First-principles data

hexagonal TaNiIr intermetallic (P6_3/mmc)
functional: DFT (r2SCAN)
remark: metallic, and in good metals electrons carry most of the heat
electronic thermal conductivity by Wiedemann Franz at 300 K: 30 W/(m K)
bulk over shear modulus: 2.69
longitudinal sound speed: 5.03 km/s
transverse sound speed: 2.51 km/s
mean sound speed: 2.81 km/s
Debye temperature: 348 K
minimum lattice thermal conductivity: 0.96 W/(m K)

orthorhombic DyNiIn2 intermetallic (Cmcm)
functional: DFT (r2SCAN)
remark: metallic, and in good metals electrons carry most of the heat
electronic thermal conductivity by Wiedemann Franz at 300 K: 31 W/(m K)
bulk over shear modulus: 1.97
longitudinal sound speed: 4.08 km/s
transverse sound speed: 2.24 km/s
mean sound speed: 2.50 km/s
Debye temperature: 272 K
minimum lattice thermal conductivity: 0.64 W/(m K)

hexagonal ordered Ba0.5Sr0.5GaGe (P6_3/mmc)
functional: DFT (r2SCAN)
remark: metallic, and in good metals electrons carry most of the heat
electronic thermal conductivity by Wiedemann Franz at 300 K: 5.4 W/(m K)
bulk over shear modulus: 1.30
longitudinal sound speed: 4.26 km/s
transverse sound speed: 2.62 km/s
mean sound speed: 2.89 km/s
Debye temperature: 289 K
minimum lattice thermal conductivity: 0.60 W/(m K)

tetragonal HfPdPtAu intermetallic (I-4m2)
functional: DFT (r2SCAN)
remark: metallic, and in good metals electrons carry most of the heat
electronic thermal conductivity by Wiedemann Franz at 300 K: 86 W/(m K)
bulk over shear modulus: 2.47
longitudinal sound speed: 4.31 km/s
transverse sound speed: 2.21 km/s
mean sound speed: 2.47 km/s
Debye temperature: 289 K
minimum lattice thermal conductivity: 0.75 W/(m K)

Cu2TiSb (P4/mmm)
functional: DFT (r2SCAN)
remark: metallic, and in good metals electrons carry most of the heat
electronic thermal conductivity by Wiedemann Franz at 300 K: 41 W/(m K)
bulk over shear modulus: 2.04
longitudinal sound speed: 5.15 km/s
transverse sound speed: 2.80 km/s
mean sound speed: 3.13 km/s
Debye temperature: 375 K
minimum lattice thermal conductivity: 0.97 W/(m K)

monoclinic Cu4AuAl intermetallic (C2/m)
functional: DFT (r2SCAN)
remark: metallic, and in good metals electrons carry most of the heat
electronic thermal conductivity by Wiedemann Franz at 300 K: 150 W/(m K)
bulk over shear modulus: 3.45
longitudinal sound speed: 4.58 km/s
transverse sound speed: 2.09 km/s
mean sound speed: 2.36 km/s
Debye temperature: 299 K
minimum lattice thermal conductivity: 0.88 W/(m K)

cubic Rh3Pt intermetallic (Pm-3m)
functional: DFT (r2SCAN)
remark: metallic, and in good metals electrons carry most of the heat
electronic thermal conductivity by Wiedemann Franz at 300 K: 120 W/(m K)
bulk over shear modulus: 1.98
longitudinal sound speed: 5.63 km/s
transverse sound speed: 3.09 km/s
mean sound speed: 3.45 km/s
Debye temperature: 425 K
minimum lattice thermal conductivity: 1.1 W/(m K)

Ta2BP (P63/mmc)
functional: DFT (r2SCAN)
remark: metallic, and in good metals electrons carry most of the heat
electronic thermal conductivity by Wiedemann Franz at 300 K: 39 W/(m K)
bulk over shear modulus: 1.44
longitudinal sound speed: 6.10 km/s
transverse sound speed: 3.66 km/s
mean sound speed: 4.05 km/s
Debye temperature: 501 K
minimum lattice thermal conductivity: 1.3 W/(m K)

L12 Ni3Sn (Pm-3m), at 300 K
functional: DFT (r2SCAN)
remark: metallic, and in good metals electrons carry most of the heat; the lattice part leaves out scattering by electrons, so may be too high
electronic thermal conductivity by Wiedemann Franz at 300 K: 20 W/(m K)
lattice thermal conductivity: 11 W/(m K)
isotopically pure lattice thermal conductivity: 12 W/(m K)
lattice thermal conductivity in 100 nm grains: 8.4 W/(m K)
lattice thermal diffusivity: 3.5 mm²/s
isochoric heat capacity: 3.10 MJ/(m³ K)
heat capacity weighted anharmonic linewidth percent of frequency: 1.1

tetragonal yttrium nickel zinc silicide (YNiZnSi2) (I-4m2)
functional: DFT (r2SCAN)
remark: metallic, and in good metals electrons carry most of the heat
electronic thermal conductivity by Wiedemann Franz at 300 K: 60 W/(m K)
bulk over shear modulus: 1.58
longitudinal sound speed: 6.36 km/s
transverse sound speed: 3.73 km/s
mean sound speed: 4.14 km/s
Debye temperature: 492 K
minimum lattice thermal conductivity: 1.2 W/(m K)

hexagonal hafnium zirconium tin nitride (HfZrSnN) (P-6m2)
functional: DFT (r2SCAN)
remark: metallic, and in good metals electrons carry most of the heat
electronic thermal conductivity by Wiedemann Franz at 300 K: 36 W/(m K)
bulk over shear modulus: 1.89
longitudinal sound speed: 5.15 km/s
transverse sound speed: 2.87 km/s
mean sound speed: 3.20 km/s
Debye temperature: 370 K
minimum lattice thermal conductivity: 0.92 W/(m K)

hexagonal ScOs2 intermetallic (P6_3/mmc)
functional: DFT (r2SCAN)
remark: metallic, and in good metals electrons carry most of the heat
electronic thermal conductivity by Wiedemann Franz at 300 K: 12 W/(m K)
bulk over shear modulus: 3.79
longitudinal sound speed: 4.88 km/s
transverse sound speed: 2.16 km/s
mean sound speed: 2.44 km/s
Debye temperature: 285 K
minimum lattice thermal conductivity: 0.79 W/(m K)
lab value: Debye temperature = 319 K (hexagonal Laves C14, MgZn2-type, calorimetric, low-temperature heat capacity)